{"compound": "In0.25Al0.6875Ga0.0625N/AlGaN (Al content 12.5%) heterostructure, (0001) orientation, at the in-plane lattice constant of GaN", "method": "HSE06 + spin-orbit coupling", "calculated energy gap of In0.25Al0.6875Ga0.0625N [eV]": 3.495, "calculated energy gap of Al0.125Ga0.875N [eV]": 3.466}
{"compound": "tungsten diphosphide (WP2)", "space_group": "#36", "method": "OFR2", "near-Fermi-level density of states (DOS, window half-width ≈ 0.2 eV) [states/eV per atom]": 0.176}
{"compound": "C3Ti5V", "space_group": "#12", "method": "DFT (r2SCAN)", "remark": "metallic, and in good metals electrons carry most of the heat", "B/G": 1.69, "v_l [km/s]": 8.77, "transverse sound velocity [km/s]": 5.04, "average sound speed v_avg [km/s]": 5.60, "Debye temperature (Θ_D) [K]": 714, "κ_min [W/(m·K)]": 1.9}
{"compound": "C8H16N2O8S2", "space_group": "#14", "method": "r²SCAN+rVV10", "calculated band gap [eV]": 2.78}
{"compound": "Co2InO6Sn", "space_group": "#146", "system": "300 K", "method": "r²SCAN+U", "intragrain lattice thermal conductivity along a for a grain size of 100 nm [W/(m·K)]": 6.8, "intragranular κ_lat along the b axis (grain size 100 nm) [W/(m·K)]": 6.8, "κ_L along c in a single 100 nm grain [W/(m·K)]": 6.3}
{"compound": "Ga6Mg2Sn", "space_group": "#44", "method": "DFT (r2SCAN)", "formation energy [eV atom⁻¹]": -0.03}
{"compound": "BErFe4", "space_group": "#191", "method": "DFT (r2SCAN)", "ħω_p (intraband, unscreened) [eV]": 3.40, "lowest bare plasma energy over all polarisations [eV]": 2.73, "ħω of the lowest plasmon [eV]": 9.27, "−ε′/ε″ (633 nm)": 0.14, "solar absorptance of an opaque sample [%]": 40, "T_vis of a 10 nm film [%]": 22}
{"compound": "Ca3La2", "space_group": "#166", "system": "6 GPa", "method": "DFT (r2SCAN)", "a-axis lattice constant [Å]": 3.585, "c lattice constant [Å]": 44.43, "crystallographic density D_x [g/cm3]": 4.010, "mean nearest-neighbour distance [Å]": 3.530, "minimum distance from Ca to its nearest neighbors [Å]": 3.585, "longest Ca–X distance (X = first-shell neighbor) [Å]": 3.659}
{"compound": "InNa3O6Tl2", "space_group": "#12", "method": "MACE-MPA-0 (machine-learned potential)", "lowest q = 0 optical phonon frequency ν_opt (minus sign if imaginary) [cm-1]": 66.07}
{"compound": "AgInO4Sn", "space_group": "#82", "method": "SevenNet-0 (machine-learned potential)", "lowest q = 0 optical phonon frequency ν_opt (minus sign if imaginary) [cm-1]": 43.63}
{"compound": "Cl6KSnTb", "space_group": "#163", "method": "r²SCAN+rVV10", "atomic volume [A^3/atom]": 31.4}
{"compound": "GeInSe5Sr2", "space_group": "#36", "method": "hybrid DFT (HSE06)", "calculated band gap [eV]": 0.00}
{"compound": "AsPt5Sc", "space_group": "#123", "method": "DFT (r2SCAN)", "elastic stiffness constant C11 [GPa]": 294, "elastic stiffness constant C12 [GPa]": 175, "elastic stiffness constant C13 [GPa]": 160, "elastic stiffness constant C33 [GPa]": 285, "elastic stiffness constant C44 [GPa]": 74.7, "elastic stiffness constant C66 [GPa]": 109}
{"compound": "Al2PAs", "space_group": "P-4m2", "system": "+1.2% uniaxial strain along [001]", "method": "PBEsol on HSE06 bands + spin-orbit coupling", "mean mobility of electrons over crystal directions at 300 K [cm²/Vs]": 644.7, "μ_e along the stress axis at 300 K [cm²/Vs]": 851.7, "300 K hole mobility μ_p, avg. over crystal directions [cm²/Vs]": 199.9, "mean hole mobility transverse to the applied stress at 300 K [cm²/Vs]": 217.2}
{"compound": "CaF6Sn", "space_group": "#148", "system": "F_i, growth conditions most conducive to defect formation", "method": "r²SCAN with HSE06 band edges", "ΔE_f(q = +1) with the Fermi energy at the VBM [eV]": 0.62, "ΔE_f(q = 0) with the Fermi energy at the VBM [eV]": 1.90, "ΔE_f(q = -1) with the Fermi energy at the VBM [eV]": 4.86}
{"compound": "Ni2BiTe", "space_group": "P-6m2", "method": "DFT (r2SCAN)", "EFG V_zz (Ni) [×10²¹ V/m²]": -2.60, "EFG asymmetry (Ni)": 0.00, "Ni quadrupolar coupling magnitude [MHz]": 10.2, "highest Ni NQR frequency [MHz]": 5.10, "EFG V_zz (Bi) [×10²¹ V/m²]": 27.6, "EFG asymmetry (Bi)": 0.00}
{"compound": "Fe2GePt5", "space_group": "#55", "system": "Si_Ge, site fraction 1/4", "method": "HSE12s", "near-Fermi-level density of states (DOS, window half-width ≈ 0.4 eV) [states/eV per atom]": 0.155, "M_tot per cell [μ_B]": 0.000, "maximum local spin moment [μ_B]": 3.650}
{"compound": "(010) CNTa4 surface", "space_group": "#12", "system": "4.6 Å thick", "method": "DFT-PBEsol", "surface energy γ [J m-2]": 3.38}
{"compound": "Ga3N3OZn", "space_group": "#1", "system": "n-type carriers", "method": "r²SCAN + spin-orbit coupling", "maximum PF/τ at 300 K [×10¹⁰ W/(m K² s)]": 1.7, "maximum PF/τ at 600 K [×10¹⁰ W/(m K² s)]": 4.8, "maximum PF/τ at 900 K [×10¹⁰ W/(m K² s)]": 8.6}
{"compound": "Ge2IrPt", "space_group": "#31", "method": "DFT (r2SCAN)", "imaginary part of the interband dielectric function at 3 eV": 17, "imaginary part of the interband dielectric function at 5 eV": 13}
{"compound": "monoclinic Ga2S3", "space_group": "Cc", "system": "at 300 K", "method": "DFT (r2SCAN)", "κ_ph ∥ a [W/(m·K)]": 9.5, "κ_L,b [W/(m·K)]": 7.4, "lattice thermal conductivity along [001] [W/(m·K)]": 9.6}
{"compound": "beta-O", "space_group": "R-3m", "system": "+2% biaxial strain in the (0001) plane", "method": "HSE06+D3", "calculated band gap [eV]": 4.34}
{"compound": "CoGaMnV", "space_group": "#215", "method": "r²SCAN + spin-orbit coupling", "μ_orb of V (spins ∥ a) [μ_B]": -0.007}
{"compound": "La4O4Se3", "space_group": "#38", "experiment": "volume 21.19 Å³/atom (diffraction)", "method": "r²SCAN+rVV10", "atomic volume [A^3/atom]": 20.9}